Within r2SCAN, monoclinic PuPaNa$_{2}$S$_{4}$ (P2/m) is found to have a theoretical band gap of 0.00 eV.
Within HSE06, RbPuS4 (P4/nbm) is found to have a theoretical band gap of 2.09 eV.
orthorhombic AlY$_{3}$Si$_{2}$ (Pnma) was studied in r2SCAN, where its theoretical band gap equals 0.00 eV.
monoclinic Te$_{2}$Se$_{4}$ (C2/m) was studied in HSE06, where its theoretical band gap equals 1.01 eV.
Within HSE06, orthorhombic BaK$_{4}$H$_{6}$ (Cmcm) is found to have a theoretical band gap of 3.87 eV.
Within HSE06, CsCl-type iron monoaluminide (shear strain of +4.5% between the [001] and [110] directions) is found to have a theoretical band gap of 0.00 eV. In the lab, unstrained FeAl (Pm-3m) shows a band gap of 0 eV (metallic, no gap).
Cu2InGa4 (C2/m) (+3% biaxial strain in the (100) plane, other dimensions held) was studied in vdW-DF-cx, where its theoretical band gap equals 0.00 eV.
tetragonal Ag$_{2}$AuS$_{2}$ (I4/mmm) was studied in rev-vdW-DF2, where its theoretical band gap equals 0.00 eV.
tetragonal ScCuMg$_{2}$S$_{4}$ (I-42m) was studied in HSE06, where its theoretical band gap equals 3.23 eV.
Within HSE12, orthorhombic HRhS$_{2}$ (Pmn2$_{1}$) is found to have a theoretical band gap of 1.78 eV.
Ba2AgCu4Sb3 (P-4m2) was studied in PBEsol, where its theoretical band gap equals 0.00 eV.
trigonal PbLi$_{2}$Cs$_{3}$F$_{9}$ (P-3m1) was studied in HSE06, where its theoretical band gap equals 4.55 eV.